With r2SCAN+U, we obtain for a (100) slab of monoclinic BaV4O9 (P2/c) (outermost layer half a plane of Ba, subsurface O, from the bulk band edges) an E_vac − E_CBM of 2.4 eV.
Calculations on tetragonal La4SbTe7 (P-4m2) with r2SCAN+rVV10 yield a first-neighbor distance r(Sb–Te) of 3.18 Å, a nearest-neighbour spacing d(Te–Te) of 3.18 Å and a first-neighbor distance r(La–Te) of 3.30 Å.
Calculations on Ge on Ga's site next to S on O's site in β-Ga2O3 (C2/m) with HSE06 yield an E_bind for Fermi level in the middle of the gap (positive = bound) of -0.15 eV, an E_bind for Fermi level at the conduction band minimum (positive = bound) of -0.15 eV and an E_bind for neutral pair from neutral constituents (positive = bound) of -0.15 eV.
With r2SCAN with HSE06 band edges, we obtain for Te vacancy in AgTeO3 (P21/m) (site 2e at 0.52 0.25 0.68) a transition level (−3/−4) above E_v of 2.62 eV and a transition level (−3/−4) below E_c of 0.07 eV.
With r2SCAN+rVV10, we obtain for Ta3B2(100) on SrCO3(001) a shortest interatomic distance across the interface of 2.20 Å and an interface dipole (ID) of 3.34 eV.
Calculations on tetragonal CuPS3 (P4_2/mnm) (uniaxial [001] strain of +1.2%) with PBEsol yield a theoretical minimum direct band gap of 1.248 eV. When unstrained CuPS3 (P42/mnm) is measured, the band gap is 2.2 eV (298 K, UV-vis diffuse reflectance).
With LDA, we obtain for trigonal MgLaNi2P2 (P-3m1) (-1% (11-20) biaxial strain) a DOS within ~0.2 eV of E_F of 0.450 states/eV per atom, a ΔE vs. the undeformed cell of 2.335 meV/atom and an average in-plane stress (σ_xx + σ_yy)/2 (tensile > 0) of -2.517 GPa.
Calculations on a (100) slab of monoclinic Ir2Ni8Zn (C2/m) (12.2 Å thick) with PBEsol yield a theoretical electronic band gap of 0.0 eV.
With r²SCAN, we obtain for Zr substituting for Sc in ScTe (P63/mmc) (1 in 16) a cell length a of 4.122 Å, a cell length c of 13.78 Å, a ⟨d⟩ from the doped site to its 6 NNs of 2.978 Å and a relative change in volume per atom of -0.154 %.
With r²SCAN, we obtain for trigonal Sr6CuAu (P-31c) a mean atoms-in-molecules (AIM) charge on Sr of 0.87 e, a mean atoms-in-molecules (AIM) charge on Cu of -2.55 e and a mean atoms-in-molecules (AIM) charge on Au of -2.66 e.
Calculations on zinc blende CdSe (F-43m) (wavelength: 630, thickness: 500, diameter: 5, bias: 0, gap: G0W0, bands: semilocal) with AMSET (on r2SCAN's bands) yield an electron mobility in the photodiode of 553.7 cm²/(V s) and a mobility μ_p of holes in the photodiode material of 30.0 cm²/(V s).
Calculations on monoclinic BiCrPaO5 (C2/c) with r2SCAN+U yield an electron effective mass at 20° from [101] of 1.1 m0, a b-axis electron effective mass of 1.7 m0 and an electron effective mass at 9° from [10−1] of 1.9 m0.
Calculations on orthorhombic Fe2GeO5 (Cmcm) with r2SCAN+U yield a splitting between the top valence band and the next same-spin band of 0.00 eV.
With HSE06, we obtain for α-Mn2O3 (Ia-3) a net magnetization of 1.6 μ_B/atom.
Calculations on monoclinic NiAl2O4 (Cm) with r2SCAN+U yield a distance to the convex hull of 36 meV/atom and a mass density of 4.48 g/cm³. Experiment gives NiAl2O4 (cubic, Fd-3m) a density of 4.45 g/cm³ (theoretical density).
Calculations on hexagonal La3Rh2PdIn3 (P-62m) with r²SCAN yield a N_5d(E_F) of La in states/(eV·La atom) of 0.63, a N_4f(E_F) of La in states/(eV·La atom) of 0.080, a N_4d(E_F) of Rh in states/(eV·Rh atom) of 0.32, a N_4d(E_F) of Pd in states/(eV·Pd atom) of 0.17, a N_5s(E_F) of In in states/(eV·In atom) of 0.029 and a N_5p(E_F) of In in states/(eV·In atom) of 0.51.
Calculations on orthorhombic HfTi2SiO8 (Cmm2) (under 3 GPa pressure) with r²SCAN yield a volume per atom of 10 A^3/atom.
Calculations on non-crystalline Si0.54Al0.41La0.05O1.77 with a learned potential yield a ρ of 2.658 g/cm³, a number of atoms per unit volume of 72.142 atoms/nm³ and an average coordination number of the cations of 4.256.
With r²SCAN, we obtain for a (10-1) slab of monoclinic Y6BSe3S2 (C2/m) (outermost layer Y, subsurface Y4BSe3S2) a direction-averaged surface stress (tensile positive) of 1.4 N/m.
Calculations on orthorhombic CoIBr (I2_12_12_1) with r2SCAN+U yield a formation energy per atom of -0.5 eV per atom.
Calculations on Co4Ru3Al (Cm) with MACE-MPA-0 (machine-learned potential) yield a lowest ω_opt(Γ) (< 0 if imaginary) of 49.05 cm-1.
Calculations on MgNiAl (Imma) with r²SCAN yield a mean atoms-in-molecules (AIM) charge on Mg of 1.57 e, a mean atoms-in-molecules (AIM) charge on Ni of -2.14 e and a mean atoms-in-molecules (AIM) charge on Al of 0.57 e.
With r2SCAN+rVV10 with HSE06 band edges, we obtain for a V_Te center in rhombohedral GeAs2Te4 (R-3m) (Wyckoff 6c, x = 0, y = 0, z = 0.13) (remark: further charges may be stable) a ZPL energy for electron capture by the +1 charge state of 0.24 eV, a Franck–Condon shift for electron capture at charge +1 of 0.14 eV, a mean phonon energy of the q → q − 1 electron-capture transition with q = +1 of 15 meV and a classical electron capture barrier for charge state +1 of 0.02 eV.
Calculations on rhombohedral RbSrBr3 (R-3) with r2SCAN+rVV10 yield a volume per atom of 41 A^3/atom.
With PBEsol, we obtain for monoclinic MnPd4Pt (C2/m) a DOS within ~0.4 eV of E_F of 1.089 states/eV per atom and a max. atomic spin moment m_s of 3.902 μB.
With r²SCAN, we obtain for Cr2NiB2 (P4/mbm) a Cr 3d PDOS per atom integrated over occupied states of 5.1, an occupied Cr 3d band centre relative to E_F of -2.55 eV, a Ni 3d PDOS per atom integrated over occupied states of 8.7, an occupied Ni 3d band centre relative to E_F of -2.58 eV, a B 2p PDOS per atom integrated over occupied states of 2.6 and an occupied B 2p band centre relative to E_F of -4.51 eV.
With PBEsol, we obtain for trigonal RuCoCu (P-3m1) a volume per atom of 12 A^3/atom.
Calculations on RuSe2 (Pa-3) with r2SCANh yield a net magnetization of 0.0 μ_B/atom.
With r²SCAN, we obtain for kieserite-type MgSeO4·H2O (C2/c) a B/G ratio of 1.79, a longitudinal sound velocity v_L of 5.28 km s⁻¹, a transverse sound velocity of 2.99 km s⁻¹, an average sound velocity of 3.32 km s⁻¹, a Debye temperature θ_D of 448 K and a κ_min of 1.3 W/mK.
Calculations on rhombohedral Sc2Au17 (R-3m) with r²SCAN yield a V_zz at the Sc nucleus of 1.27 ×10²¹ V/m², an EFG asymmetry parameter η at the Sc site of 0.00, a modulus of the scandium nuclear quadrupole coupling e²Qq/h of 6.76 MHz and a highest-frequency Sc NQR line of 1.45 MHz.
Calculations on a (10-13) slab of hexagonal MnIrGa (P6_3/mmc) with r²SCAN yield an E_surf of 1.4 J/m2.
With r2SCAN+rVV10 with HSE06 band edges, we obtain for a La_Ba center in monoclinic Ba5SnTe6 (C2/m) (at (0, 0, 0), Wyckoff 2a) a donor level (+1/0) above E_v of 2.29 eV and a donor level (+1/0) below E_c of 0.01 eV.